Calculations on KNbBr₆ [C2/c] with HSE06 yield a theoretical band gap of 2.3 eV.
With HSE06, we obtain for NiHfF₆ [R3̄] a theoretical band gap of 6.6 eV.
Calculations on CsRbKAt₃ [C2/m] with HSE06 yield a theoretical band gap of 3.9 eV.
Calculations on LaNb₃O₉ [P2₁/m] with r²SCAN yield a theoretical band gap of 3.1 eV. Experimentally, LaNb3O9 (perovskite) has a band gap of 3.22 eV.
With r2SCAN+rVV10, we obtain for Sr2PbO4 [P21/m] (on the lattice of Sr2GeO4) a theoretical band gap of 2.2 eV. Experiment gives unstrained Sr2PbO4 (orthorhombic Pbam) a band gap of 1.75 eV (powder, 300 K, UV-Vis diffuse reflectance).
With r²SCAN, we obtain for BeAl9BO16 [R3m] a theoretical band gap of 6.0 eV.
Calculations on In₃AlSbAs₃ [Amm2] with HSE12 yield a theoretical band gap of 0.9 eV.
With r2SCAN+rVV10, we obtain for K₂CdO₂ [I4/mmm] a theoretical band gap of 2.0 eV.